Computed values

Q: What does DFT-r2SCAN give for Ga₃Ni₄Ca₂Si [No. 115]?
A: The electronic DOS at the Fermi energy is 0.54 per eV per atom.

Task: estimate the DFT-HSE06 result for Dy on Ba's site in BaGaSnH [P3m1] (remark: 4f levels left out).
Answer: transition level ε(+/0) measured from the VBM 0.82 eV and donor ionization energy (+/0) 0.00 eV

Task: estimate the DFT-r2SCAN result for AlCuSeS [No. 24].
Answer: root mean square displacement (RMSD) of Se along the crystallographic a axis at 298 K 0.094 Å, Se rms displacement from equilibrium along b, ⟨u_b²⟩^(1/2), at 298 K 0.089 Å, root-mean-square displacement of selenium along the c axis at 298 K 0.092 Å, root mean square displacement (RMSD) of S along the crystallographic a axis at 298 K 0.090 Å, S rms displacement from equilibrium along b, ⟨u_b²⟩^(1/2), at 298 K 0.091 Å and root-mean-square displacement of sulfur along the c axis at 298 K 0.093 Å

Task: estimate the DFT-r2SCAN result for AuPt₂Ba₂ [No. 71].
Answer: average net Bader charge per Ba atom 1.26 e, average net Bader charge per Pt atom -0.94 e and average net Bader charge per Au atom -0.64 e

Task: estimate the DFT-r2SCAN result for GaNi₅Sc₁₂ [No. 71].
Answer: scandium 3d occupation number per atom 1.9, Sc 3d-band center vs. E_F (occupied states) -1.50 eV, nickel 3d occupation number per atom 8.9, Ni 3d-band center vs. E_F (occupied states) -2.32 eV, gallium 4s occupation number per atom 1.3 and Ga 4s-band center vs. E_F (occupied states) -6.32 eV

Task: estimate the DD-PBE0 result for ordered Hf₀.₂₅Zr₀.₇₅Br₂ [No. 160] (on the lattice of HfZr3Cl8).
Answer: calculated energy band gap 0.83 eV

Task: estimate the r2SCAN+rVV10 result for AuSiAs [Cc].
Answer: calculated energy band gap 0.54 eV

Task: estimate the DFT-HSE06 result for TiLaSe₃ [No. 62].
Answer: largest sphere-integrated Ti moment magnitude 0.82 μB

Task: estimate the DFT-r2SCAN result for Cs₂Al₂O₉P₂ [No. 2].
Answer: centroid of the Cs-projected phonon DOS 57 1/cm, centroid of the Al-projected phonon DOS 488 1/cm, centroid of the P-projected phonon DOS 646 1/cm and centroid of the O-projected phonon DOS 505 1/cm

Task: estimate the r2SCAN+rVV10 result for Hf₂Ba₃Se₇ [No. 139].
Answer: energy above the convex hull 50 meV atom⁻¹, energy of cohesion 5.22 eV per atom, density ρ 6.18 g/cm3 and formation enthalpy with spin-orbit coupling -1.972 eV per atom

Task: estimate the r2SCAN+DMFT at 600 K with a fixed double counting result for Fe3Te [P4/nmm] (double counting: fixed, bands: r2scan, kelvin: 600).
Answer: change in resistivity ρ on lowering the assumed scattering rate from Γ to Γ/10 2 %, DMFT power factor in the paramagnetic state at 600 K 0.1 μW/(cm K²) and paramagnetic-state electron thermal conductivity at 600 K from dynamical mean-field theory 6.9 W/(m·K)

Q: What does DFT-r2SCAN give for Ga₂PdMg₆ [No. 189] (remark: metallic, and in good metals electrons carry most of the heat)?
A: The K/G is 1.88, the longitudinal wave velocity is 4.99 km/s, the v_t is 2.79 km/s, the Debye sound velocity v_D is 3.10 km/s, the θ_D is 346 K and the minimum phonon thermal conductivity is 0.82 W/(m·K).

Q: What does DFT-r2SCAN give for V3Fe [Pm-3n]?
A: The net spin moment is 0.00 μB/atom.

Task: estimate the DFT-PBEsol result for Al₄Ru₃ [No. 166].
Answer: V/N 14.6 A^3/atom

Q: What does DFT-r2SCAN give for Bi₂YbO₄Cl [No. 123]?
A: The max. atomic-sphere spin moment m_s is 0.91 μB.

Q: What does DFT-HSE06 give for the K 2p3/2 photoelectron line of NpK₃O₂F₅ [No. 88]?
A: The binding energy below the valence band edge is 289.09 eV.

Task: estimate the DFT-r2SCAN result for GaPtMgCa [No. 38].
Answer: ρ × λ (worst axis) 29.4 ×10⁻¹⁶ Ω m²

Q: What does r2SCAN+rVV10 give for TeSe [No. 225]?
A: The ω_p is 11.47 eV, the rms band velocity at the Fermi level is 16.1 ×10⁵ m/s and the ρ_0 × λ is 6.05 ×10⁻¹⁶ Ω m².

Task: estimate the DFT-PBEsol result for ferroelectric LiNbO3 [R3c] (-0.5% biaxial strain in the (0001) plane) (remark: without LO-TO splitting).
Answer: ω_max(Γ) 879 1/cm
When unstrained LiNbO3 (R-3) is measured, the highest zone-centre phonon is 738 cm⁻¹ (powder, Raman scattering).

Q: What does r2SCAN shifted to the HSE06 gap give for RbClO4 [Pnma]?
A: The lowest photon energy with direct absorption coefficient α_dir ≥ 1 μm⁻¹ is 8.87 eV, the calculated E_onset − E_g is 1.01 eV, the lowest photon energy with direct absorption coefficient α_dir ≥ 10 μm⁻¹ is 9.21 eV, the 589 nm absorption coefficient due to k-conserving transitions is 0.00 per μm and the η_max of an ideal 0.5 μm thick solar cell (direct transitions only) is 0.0 %.

Task: estimate the DFT-r2SCAN result for the (110) surface of NaInGe2O6 [C2/c] (ending in O over InO).
Answer: specific surface energy 0.90 J/m^2

Q: What does r2SCAN+D3(BJ)-ATM give for ZrVAs [I4/mmm]?
A: The formation energy from the elements is -1.00 eV per atom.

Task: estimate the DFT-r2SCAN result for Ga₃Pd₄ [No. 148].
Answer: Pd 4d partial density of states at the Fermi level per eV per Pd atom 0.24, Ga 4s partial density of states at the Fermi level per eV per Ga atom 0.083 and Ga 4p partial density of states at the Fermi level per eV per Ga atom 0.27

Q: What does DFT-r2SCAN give for V₂CsCl₆ [No. 12]?
A: The average spin moment m_s per V site including the moments it induces is 2.5 μB.

Q: What does HSE06+SOC give for holes in ε-InSe?
A: The Seebeck coefficient (1e+18 cm⁻³ doping, 600 K) is 511 μV K⁻¹, the Seebeck coefficient (1e+19 cm⁻³ doping, 600 K) is 315 μV K⁻¹ and the Seebeck coefficient (1e+20 cm⁻³ doping, 600 K) is 136 μV K⁻¹.

Q: What does DFT-r2SCAN give for Al2TeS4 [I4/m] (at 300 K)?
A: The heat-carrier mean free path (median) is 56 nm, the median group velocity v_g of the heat carriers is 2.5 km/s and the median lifetime of heat-carrying phonons is 22 ps.

Task: estimate the HSE06+SOC result for In₂Se₃ [No. 9].
Answer: intrinsic conductivity normalised by the relaxation time τ at 900 K 0.00073 ×10¹⁸ per Ω m s

Q: What does r2SCAN+U give for BiMn2O5 [Pbam] (at 600 K)?
A: The frequency below which phonons contribute 50% of κ_L in 100 nm grains is 63 1/cm and the frequency below which phonons contribute 90% of κ_L in 100 nm grains is 339 1/cm.

Q: What does r2SCAN+U give for CuCoGaF6 [P-31c]?
A: The calculated energy band gap is 0.25 eV.

Q: What does DFT-PBEsol give for the (100) facet of NiEuGe₃ [No. 107] (4.3 Å film)?
A: The E_vac − E_F is 4.22 eV.

Q: What does DFT-r2SCAN give for Zn₂AuMg [No. 63]?
A: The ω_p is 6.90 eV, the rms band velocity at the Fermi level is 10.3 ×10⁵ m/s, the ρ_0 × λ is 11.3 ×10⁻¹⁶ Ω m², the ħω_p,min is 5.20 eV, the maximum plasma energy ħω_p is 8.55 eV and the product of resistivity and electron mean free path along the most favourable axis is 7.55 ×10⁻¹⁶ Ω m².

Task: estimate the DFT-r2SCAN result for Au₅YLa₄ [No. 123].
Answer: ratio of absorption cross-section to particle volume for a small sphere suspended in water at wavelengths of 400 to 700 nm 33 μm²/μm³ and ratio of absorption cross-section to particle volume for a small sphere suspended in water at wavelengths of 700 to 1350 nm 6.9 μm²/μm³